DFT results

| formula | space group | case | method | result | experiment |
|---|---|---|---|---|---|
| Y2SnCl8 | C2/m | - | HSE06 hybrid DFT | computed direct band gap 3.68 eV; computed E_g (with SOC) 3.43 eV; computed direct band gap with SOC 3.65 eV | - |
| MgBr4Cl5 | P1 | - | HSE06 hybrid DFT | computed direct band gap 2.46 eV | - |
| As1 Co1 O4 Rb1 | R-3, #148 | - | r²SCAN+U | computed direct band gap 2.96 eV | - |
| Ba1 Cr1 Cs1 O4 | P21/m, #11 | - | r²SCAN+U | computed direct band gap 0.63 eV | - |
| O24 Sb3 Sc11 | P1, #1 | - | HSE06 hybrid DFT | computed direct band gap 4.72 eV; computed E_g (with SOC) 4.72 eV; computed direct band gap with SOC 4.72 eV | - |
| 1T-ZrSe2 | P-3m1 | on the r2SCAN+rVV10 structure | PBE0 | computed direct band gap 2.45 eV | smallest direct gap 1.61 eV |
| I3 K1 Li2 | P-4m2, #115 | - | HSE06 hybrid DFT | computed direct band gap 4.99 eV; computed E_g (with SOC) 4.64 eV; computed direct band gap with SOC 4.69 eV | - |
| Ba6Mg7F26 | Immm | - | HSE06 hybrid DFT | computed direct band gap 9.32 eV; computed E_g (with SOC) 9.31 eV | - |
| LuZn2Hf2F15 | P2/c | - | PBE0 | computed direct band gap 9.38 eV; mass per unit volume 4.47 g/cc; signed distance to the hull of all other phases (positive above) 20 meV per atom | - |
| C14H6CoKN2O8 | I41/a, #88 | - | HSE06 hybrid DFT | computed direct band gap 4.57 eV; computed E_g (with SOC) 4.55 eV | - |
| α-Cu3V2O8 | P-1 | - | r2SCAN meta-GGA | computed direct band gap 1.15 eV | - |
| Ag1 Cu1 F6 Na2 | P21/c, #14 | - | HSE06 hybrid DFT | computed direct band gap 1.36 eV | - |
| CsSr2Nb3O10 | P4/mmm | - | HSE06 hybrid DFT | computed direct band gap 3.35 eV; computed E_g (with SOC) 2.89 eV | - |
| antimony dioxide | Pna21, #33 | - | MS2 | computed direct band gap 2.25 eV | band gap 3.26 eV (powder, UV-vis absorption at room temperature) |
| Al1 B1 Mn1 O5 | P21/c, #14 | - | r²SCAN+U | computed direct band gap 1.65 eV | - |
| Cu2 Mg1 Mn3 O8 | P4332, #212 | - | r²SCAN+U | computed direct band gap 0.55 eV | - |